Values from experiment

Q: What cell volume V has been measured for RbCoCl3 (P63/mmc, Z = 2, 1.5 K, neutron powder diffraction)?
A: 247.5 Å³, or 24.75 Å³ per atom.

Task: give the experimental result for Mn2C7S2O7 (P212121, 72 atoms per cell, 293 K, diffraction).
Answer: cell volume V 1193 Å³, or 16.57 Å³ per atom

Q: What cell volume V has been measured for KNbO3 (tetragonal perovskite, P4mm, 5 atoms per cell, powder neutron diffraction)?
A: 64.88 Å³, or 12.98 Å³ per atom.

Task: give the experimental result for TiCo2 (C36, P63/mmc, Z = 8, Co-rich).
Answer: cell volume V 296.9 Å³, or 12.37 Å³ per atom

Q: What cell volume V has been measured for GaMo4Se8 (R3m, hexagonal axes, Z = 3, diffraction)?
A: 786.6 Å³, or 20.17 Å³ per atom.

Task: give the experimental result for Cd3Sc2Ge3O12 (garnet, Ia-3d, 160 atoms per cell, single crystal, X-ray diffraction).
Answer: cell volume V 1934 Å³, or 12.08 Å³ per atom

Q: What cell volume V has been measured for K3Ta2AsSe11 (Cc, Z = 4, diffraction)?
A: 1889 Å³, or 27.78 Å³ per atom.

Q: What cell volume V has been measured for CNCl (Pmmn, 6 atoms per cell, diffraction)?
A: 129.8 Å³, or 21.63 Å³ per atom.

Q: What cell volume V has been measured for PrSeF (PbFCl type, P4/nmm, Z = 2)?
A: 116.9 Å³, or 19.49 Å³ per atom.

Q: What cell volume V has been measured for Eu(PIr)2 (P3221, 15 atoms per cell)?
A: 271.9 Å³, or 18.13 Å³ per atom.

Q: What cell volume V has been measured for LiEu3O4 (Pnma, Z = 4, diffraction)?
A: 464.2 Å³, or 14.51 Å³ per atom.

Task: give the experimental result for NdN (Fm-3m, 8 atoms per cell, diffraction).
Answer: cell volume V 134.9 Å³, or 16.87 Å³ per atom